{"formula": "monoclinic sodium diuranate", "sg": "C2/m", "xc": "r²SCAN", "conduction-band density-of-states effective mass [mₑ]": 18, "effective density of states for electrons at room temperature [cm^-3]": 1.9e+21, "energy separation to the next conduction band [eV]": 0.00, "effective hole mass [mₑ]": 4.0, "valence band DOS mass [mₑ]": 4.3, "effective density of states at the valence band edge at room temperature [cm^-3]": 2.2e+20}
{"formula": "rhombohedral AuOF", "sg": "R-3", "xc": "r²SCAN", "Pugh's ratio B/G": 3.02, "longitudinal wave velocity [km s⁻¹]": 2.80, "S-wave velocity V_S [km s⁻¹]": 1.34, "average acoustic velocity [km s⁻¹]": 1.51, "characteristic Debye temperature Θ [K]": 172, "minimal lattice thermal conductivity (k_min) [W m-1 K-1]": 0.45}
{"formula": "hexagonal ordered Ba0.5Ca0.5Ga2", "sg": "P6/mmm", "xc": "r²SCAN", "shear modulus G [GPa]": 33, "Young's modulus E [GPa]": 79}
{"formula": "trigonal Ca2H3Br", "sg": "P-3m1", "xc": "r²SCAN", "E_form [eV per atom]": -1.09}
{"formula": "hexagonal K3IrO3", "sg": "P63/mmc", "xc": "r²SCAN", "cell volume per atom [A^3/atom]": 21.5}
{"formula": "CaPtCuGe2", "sg": "I-4m2", "xc": "r²SCAN", "D(E_F) [per eV per atom]": 0.42}
{"formula": "triclinic C8H11NO7", "sg": "P-1", "case": "(10-1) face, top layer H2O, then H2C2O, from the bulk band edges", "xc": "r2SCAN+rVV10", "surface IP [eV]": 5.45}
{"formula": "Ti6GaN", "sg": "R-3", "xc": "r²SCAN", "size of the Ga NMR quadrupolar coupling C_Q [MHz]": 13.0, "Ga NQR frequency ν_NQR (highest line) [MHz]": 6.50, "zz component of the N electric-field-gradient tensor in its principal axis system [×10²¹ V/m²]": 0.51, "N-site field-gradient asymmetry parameter": 0.00, "size of the N NMR quadrupolar coupling C_Q [MHz]": 0.254, "N NQR frequency ν_NQR (highest line) [MHz]": 0.190}
{"formula": "rhombohedral Zr6RuIn", "sg": "R-3", "xc": "r²SCAN", "imaginary dielectric function ε_2 (interband only) at 0.5 eV": 77, "imaginary dielectric function ε_2 (interband only) at 0.75 eV": 65, "imaginary dielectric function ε_2 (interband only) at 1 eV": 50, "imaginary dielectric function ε_2 (interband only) at 1.25 eV": 34, "imaginary dielectric function ε_2 (interband only) at 1.5 eV": 28, "imaginary dielectric function ε_2 (interband only) at 2 eV": 24}
{"formula": "CdIn2SnN4", "sg": "I-42m", "xc": "PET-OMat-S (machine-learned potential)", "lowest zone-centre optic mode frequency (negative when imaginary) [cm^-1]": 105.8}
{"formula": "orthorhombic Sc2Te2S", "sg": "Fdd2", "xc": "r2SCAN+rVV10", "magnetic moment [μB per atom]": 0.00}
{"formula": "cubic WPd3", "sg": "Pm-3n", "xc": "PBEsol", "polycrystalline Poisson's ratio ν (Hill average)": 0.376, "polycrystalline longitudinal elastic wave velocity v_l [km s⁻¹]": 4.939, "transverse elastic wave velocity in the polycrystal [km s⁻¹]": 2.205, "Debye temperature from elastic constants [K]": 301.2}
{"formula": "trigonal PbZn5Se6", "sg": "P3m1", "case": "on the lattice of PbZn5S6", "xc": "r2SCAN+D3(BJ)", "hole conductivity effective mass (directional harmonic mean) [mₑ]": 0.486}
{"formula": "trigonal Ba5Ta4O15", "sg": "P-3m1", "xc": "r²SCAN", "Frohlich parameter (hole)": 4.8, "electron polaron coupling constant α": 3.5}
{"formula": "HfO2", "sg": "Pca21", "case": "Ta on Hf's site next to Zr on Hf's site", "xc": "PBE0", "metastable trap level E_t − E_v (−/2−) [eV]": 5.71, "metastable trap level E_t − E_v (2−/3−) [eV]": 5.62}
{"formula": "cubic CoSn", "sg": "Pm-3m", "case": "on the lattice of CoAl", "xc": "HSE06", "computed bandgap [eV]": 0.00, "experimental value": "unstrained CoSn (P6/mmm): band gap = 0 eV (metallic, no gap)"}